Computed values

crystal; symmetry; system; method; result; expt.
Hf2MoPt; Fm-3m; -; r²SCAN; "mean atoms-in-molecules (AIM) basin volume for Hf 13.4 Å3; mean atoms-in-molecules (AIM) basin volume for Mo 20.2 Å3; mean atoms-in-molecules (AIM) basin volume for Pt 24.2 Å3"; -
Sc2Se; P63/mmc; -; r²SCAN; "ε_2^inter(0.5 eV) 6.8; ε_2^inter(0.75 eV) 9.3; ε_2^inter(1 eV) 13; ε_2^inter(1.25 eV) 19; ε_2^inter(1.5 eV) 15; ε_2^inter(2 eV) 11"; -
MgBe2P2; P-3m1; -; r²SCAN; "∂E_g/∂p -15.4 meV/GPa; computed band gap volume deformation potential 1.44 eV; computed direct-gap volume deformation potential a_V -0.27 eV; bulk modulus of elasticity 93.7 GPa"; -
CuInTe2; I-42d; spin-restricted; r2SCAN+rVV10; cell volume per atom 30 Å³/atom; CuInTe2 (I-42d): volume = 29.33 Å³/atom (diffraction)
Chevrel-phase Mo3S4; -; -; r²SCAN; net spin moment 0.0 μB per atom; -
Mg2Rh3Sb; P-3m1; -; r²SCAN; density of states at the Fermi level 0.35 per eV per atom; -
Hf2RhIrGe2; Pmc21; -; r²SCAN; cell volume per atom 16 Å³/atom; -
Cd5ZnS2Te4; P3m1; -; r2SCANh; computed bandgap energy 1.1 eV; -
Zn4Hg3Se3Te4; R3m; +2% biaxial strain parallel to (0001), zero out-of-plane strain; r²SCAN; computed bandgap energy 0.0 eV; -
CoPuO4; Cmmm; -; r2SCAN+U; D(E_F) with spin-orbit interaction 0.15 per eV per atom; -
K4UO2(PO4)2; P42/nmc; -; r²SCAN; "density ρ 3.63 g cm⁻³; decomposition energy (negative if stable) -42 meV atom⁻¹; atomisation energy per atom 5.29 eV per atom"; -
TaRu5Si4; P4/mmm; -; GGA-PBEsol; formation enthalpy -0.7 eV per atom; -